Simulation summary

Calculations on pyrite-type ruthenium dioxide (RuO2) with PBEsol+DMFT yield an electronic specific-heat coefficient γ of 9.144 mJ/(mol K²). Measurements on RuO2 (P42/mnm) find a Sommerfeld coefficient of 5.13 mJ/(mol K²) (from 1.1 to 10 K, from the heat capacity, on a single crystal).

Calculations on monoclinic Na2CeSnBr8 (sodium cerium tin bromide) (P2/m, no. 10) with r2SCAN+rVV10 yield an energy above the convex hull of 82 meV atom⁻¹, a cohesion energy of 3.34 eV per atom, a DOS(EF) of 0.71 per eV per atom, a bare electronic specific heat coefficient γ of 20.0 mJ/(mol K²), a density of 4.05 g/cm3 and a heat of formation with spin-orbit effects included of -1.502 eV per atom.